{"formula": "NaBeZnAs2", "sg": "C2/m", "xc": "r2SCAN", "theoretical band gap [eV]": 0.49}
{"formula": "VFeNiRu", "sg": "Pmmm, #47", "xc": "r2SCAN", "avg. Im ε_inter for λ from 800 to 2500 nm": 39}
{"formula": "Ru2Ge3", "sg": "Pbcn, #60", "case": "In-for-Ge substitution, crystallographic site 8d, x/a = 0.13, y/b = 0.4, z/c = 0.4", "xc": "DD-RSH-CAM", "(0/-) level relative to the valence band maximum [eV]": 0.00, "(0/-) level's depth below the conduction band minimum [eV]": 0.64}
{"formula": "Ca4RhZn", "sg": "C2/c, #15", "xc": "r2SCAN", "interband part of Im ε(ω) at a photon energy of 0.5 eV": 83, "interband part of Im ε(ω) at a photon energy of 0.75 eV": 50, "interband part of Im ε(ω) at a photon energy of 1 eV": 35, "interband part of Im ε(ω) at a photon energy of 1.25 eV": 22, "interband part of Im ε(ω) at a photon energy of 1.5 eV": 17, "interband part of Im ε(ω) at a photon energy of 2 eV": 9.2}
{"formula": "Sr2CaGeN", "sg": "P4/mmm, #123", "xc": "r²SCAN+rVV10", "color coordinate L*": 53, "CIE 1976 a* coordinate": 7, "color parameter b*": -8, "C*ab": 11}
{"formula": "Cs2BaU2O7", "sg": "I4/mmm", "xc": "r²SCAN+U", "average atomic basin volume of cesium from Bader analysis [Å^3]": 34.6, "average atomic basin volume of barium from Bader analysis [Å^3]": 23.4, "average atomic basin volume of uranium from Bader analysis [Å^3]": 15.3, "average atomic basin volume of oxygen from Bader analysis [Å^3]": 15.4}
{"formula": "K2BaSnI6", "sg": "R3, #146", "xc": "PBEsol", "electron band mass [m_0]": 0.88}
{"formula": "Bi2WO6", "sg": "Aea2, #41", "xc": "Meep, on r²SCAN with the gap of HSE06", "metalens zone efficiency at 633 nm [%]": 49}
{"formula": "La4Ga6O15", "sg": "Ima2, #46", "xc": "HSE06", "theoretical band gap [eV]": 4.75}
{"formula": "La2Co5B4", "sg": "C2/m, #12", "xc": "r2SCAN", "plasma energy [eV]": 2.52, "root-mean-square Fermi velocity [×10⁵ m/s]": 2.52, "resistivity–mean free path product (ρλ) [×10⁻¹⁶ Ω m²]": 21.4, "minimum plasma frequency [eV]": 2.15, "ħω_p (max) [eV]": 2.99, "resistivity × MFP along the best axis [×10⁻¹⁶ Ω m²]": 16.5}
{"formula": "InSb", "case": "C-for-Sb substitution", "xc": "HSE06", "(0/-) level relative to the valence band maximum [eV]": 0.02, "(0/-) level's depth below the conduction band minimum [eV]": 0.35}
{"formula": "ZrCoIrAl", "sg": "F-43m", "xc": "r²SCAN with spin–orbit coupling", "magnetic anisotropy constant K [MJ/m³]": -1.73, "MCA energy [meV per magnetic atom]": -0.65}
{"formula": "amorphous Ge32Sn14S54", "xc": "r²SCAN+rVV10", "remark": "a learned potential made the glass; its conductivities tend to be high", "minimum thermal conductivity at 300 K (Cahill-Pohl model) [W/(m·K)]": 0.41, "high-temperature minimum thermal conductivity (Cahill model) [W/(m·K)]": 0.42, "longitudinal wave velocity [km/s]": 3.06, "transverse sound velocity vt [km/s]": 1.69}
{"formula": "LuCuO2", "sg": "P63/mmc", "xc": "PBEsol+U", "theoretical band gap [eV]": 2.51}
{"formula": "HfO2-TiO2-ZrO2 glass (35 mol% TiO2 and 14 mol% ZrO2, balance HfO2)", "xc": "r²SCAN+rVV10", "remark": "a learned potential made the glass", "isochoric specific heat capacity from harmonic phonons at 500 K [J/(g K)]": 0.435, "isochoric specific heat capacity from harmonic phonons at 600 K [J/(g K)]": 0.450}
{"formula": "ZnS2O6F2", "sg": "P-3, #147", "case": "for T = 300 K", "xc": "r²SCAN+rVV10", "volumetric specific heat at constant volume [MJ/(m³ K)]": 2.13}
{"formula": "HfZr2P", "sg": "Cmcm, #63", "xc": "r2SCAN", "plasma energy [eV]": 2.90, "root-mean-square Fermi velocity [×10⁵ m/s]": 2.67, "resistivity–mean free path product (ρλ) [×10⁻¹⁶ Ω m²]": 17.5, "minimum plasma frequency [eV]": 2.47, "ħω_p (max) [eV]": 3.58, "resistivity × MFP along the best axis [×10⁻¹⁶ Ω m²]": 12.9}
{"formula": "Ca2PdAs2", "sg": "C2/m, #12", "xc": "r2SCAN", "interband part of Im ε(ω) at a photon energy of 0.5 eV": 1.6, "interband part of Im ε(ω) at a photon energy of 0.75 eV": 1.5, "interband part of Im ε(ω) at a photon energy of 1 eV": 8.0, "interband part of Im ε(ω) at a photon energy of 1.25 eV": 8.0, "interband part of Im ε(ω) at a photon energy of 1.5 eV": 11, "interband part of Im ε(ω) at a photon energy of 2 eV": 12}
{"formula": "Dy7C2OI12", "sg": "P-1, #2", "xc": "r²SCAN+rVV10", "valence-band separation Ev1 − Ev2 within the VBM spin channel [eV]": 0.05}
{"formula": "Sr2Sn2Bi", "sg": "Cmmm, #65", "xc": "r²SCAN+rVV10", "Sr 4d projected DOS at the Fermi level (states/eV per Sr atom)": 0.24, "Sn 5s projected DOS at the Fermi level (states/eV per Sn atom)": 0.040, "Sn 5p projected DOS at the Fermi level (states/eV per Sn atom)": 0.28, "Bi 6s projected DOS at the Fermi level (states/eV per Bi atom)": 0.025, "Bi 6p projected DOS at the Fermi level (states/eV per Bi atom)": 0.26}
{"formula": "Sn3Si4C3", "sg": "Cm, #8", "xc": "AM05", "theoretical band gap [eV]": 0.00}
{"formula": "CaMgInSn", "sg": "Pmmm", "xc": "r2SCAN", "number of 5p electrons per tin atom in filled states": 3.4, "centroid of the occupied Sn 5p PDOS (EF = 0) [eV]": -2.31}
{"formula": "LaCoInGaBi", "sg": "P-1, #2", "case": "Pmmm ordering", "xc": "r2SCAN", "electronic DOS in a window of about ±0.4 eV centered on the Fermi energy [states/eV per atom]": 0.588}
{"formula": "YIrIn2", "sg": "Cmcm, #63", "xc": "r2SCAN", "elastic constant C11 [GPa]": 146, "elastic constant C12 [GPa]": 84.2, "elastic constant C13 [GPa]": 101, "elastic constant C22 [GPa]": 142, "elastic constant C23 [GPa]": 81.2, "elastic constant C33 [GPa]": 119}
{"formula": "MgZr5In6", "sg": "C2/m, #12", "xc": "r2SCAN", "formation enthalpy [eV per atom]": -0.39}
{"formula": "In4SiS4", "sg": "Cc, #9", "case": "under uniaxial strain of +2% in the [010] direction", "xc": "HSE06", "theoretical Eg^dir [eV]": 1.076}
{"formula": "ordered Hg0.2Cd0.8Se", "sg": "R3m, #160", "case": "holes", "xc": "r²SCAN with spin–orbit coupling", "remark": "The undoped crystal's own electrons and holes change the coefficient by 10 μV/K or more up to 10¹⁸ per cm³ at 600 K and up to 10¹⁹ at 900 K, and the second set's often at heavier doping and lower temperature too. Those values, of which some even have their sign reversed, hang on the gap, and on giving electrons and holes the same relaxation time. r2SCAN usually makes a gap too narrow. HSE06 gives these bands a gap of 0.86 eV", "thermopower at 600 K for a doping level of 1e+18 cm⁻³ [μV/K]": 320, "thermopower at 600 K for a doping level of 1e+19 cm⁻³ [μV/K]": 358, "thermopower at 600 K for a doping level of 1e+20 cm⁻³ [μV/K]": 185, "thermopower at 600 K for a doping level of 1e+21 cm⁻³ [μV/K]": 78}
{"formula": "ZrNb2WO4(AsO4)4", "sg": "P4", "case": "carriers: holes", "xc": "HSE06 with spin-orbit coupling where it matters, at 300 K", "HSE06 hole DOS mass [m_0]": 4.50}
{"formula": "Y3ScSi2", "sg": "Immm, #71", "xc": "r2SCAN", "shear modulus [GPa]": 50.3, "modulus of elasticity [GPa]": 122, "Poisson ratio": 0.22, "crystallographic density Dx [g/cm³]": 4.20, "bulk modulus B [GPa]": 71.1, "universal anisotropy index (5G_V/GR + KV/KR − 6)": 0.20}
{"formula": "U2SbN2", "sg": "P-3m1, #164", "xc": "MACE-MPA-0 (machine-learned potential)", "volume per atom [Å3/atom]": 18.7, "experimental value": "U2SbN2 (I4/mmm): volume = 18.70 Å³/atom (diffraction)"}
{"formula": "BiTi2Se6", "sg": "C2/m, #12", "xc": "r²SCAN+rVV10", "net magnetization [μB per atom]": 0.00}
{"formula": "Ag2SiO3", "sg": "P212121, #19", "xc": "r2SCAN", "elastic constant C11 [GPa]": 142, "elastic constant C12 [GPa]": 90.0, "elastic constant C13 [GPa]": 92.3, "elastic constant C22 [GPa]": 111, "elastic constant C23 [GPa]": 88.0, "elastic constant C33 [GPa]": 106}